Crystal; Space group; Functional; Remark; B/G; Speed of longitudinal sound waves [km s⁻¹]; Shear-wave speed cs [km s⁻¹]; Debye velocity [km s⁻¹]; Debye temperature TD [K]; κ_min [W/mK]; lab value
GaAuPdMg; F-43m; r2SCAN meta-GGA; metallic, and in good metals electrons carry most of the heat; 4.20; 3.93; 1.67; 1.89; 224; 0.64; -
MgEuBaSb2; Cmc21; r2SCAN+rVV10; -; 1.53; 3.51; 2.07; 2.30; 211; 0.41; -
RhTiZrHf; Imm2; r2SCAN meta-GGA; metallic, and in good metals electrons carry most of the heat; 2.66; 4.59; 2.30; 2.58; 291; 0.73; -
SnPt6Zr; P4/mmm; r2SCAN meta-GGA; metallic, and in good metals electrons carry most of the heat; 2.83; 4.35; 2.13; 2.39; 281; 0.75; -
WMgCa2O6; P21/c; r2SCAN meta-GGA; -; 1.73; 6.94; 3.97; 4.41; 580; 1.6; -
Cu2CaF6; C2/m; r2SCAN meta-GGA; -; 2.81; 4.62; 2.27; 2.55; 319; 0.90; -
rodolicoite (FePO4); -; r2SCAN+U; -; 1.39; 4.07; 2.47; 2.73; 338; 0.87; -
Sr2Sn(OH)8; P21/c; r2SCAN meta-GGA; -; 1.79; 5.17; 2.93; 3.26; 453; 1.3; -
Co3Mg2Sb; R-3m; r2SCAN meta-GGA; metallic, and in good metals electrons carry most of the heat; 1.69; 5.47; 3.14; 3.49; 418; 1.1; -
PdTb2BaO5; P4/mbm; r2SCAN meta-GGA; -; 2.11; 5.34; 2.88; 3.21; 397; 1.1; -
Zr3Sc2YN6; C2/m; r2SCAN meta-GGA; metallic, and in good metals electrons carry most of the heat; 1.38; 8.58; 5.21; 5.76; 745; 2.0; -
NiTaHfP; P21/m; r2SCAN meta-GGA; metallic, and in good metals electrons carry most of the heat; 1.85; 5.40; 3.03; 3.37; 406; 1.0; -
K2Cu(SO4)2·6H2O; P21/c; r2SCAN meta-GGA; -; 2.33; 4.33; 2.26; 2.53; 345; 1.0; -
WSe2; P63mc; r2SCAN+rVV10; -; 1.63; 3.17; 1.84; 2.05; 221; 0.50; WSe2 (P63/mmc): Debye temperature = 235 K (polycrystal, calorimetric, relaxation calorimetry)
Sn2BeMgAs4; I-4; r2SCAN+rVV10; -; 1.88; 4.68; 2.61; 2.91; 298; 0.65; -
RhRu2ZrB; P4/mmm; r2SCAN meta-GGA; metallic, and in good metals electrons carry most of the heat; 1.68; 6.75; 3.89; 4.32; 536; 1.4; -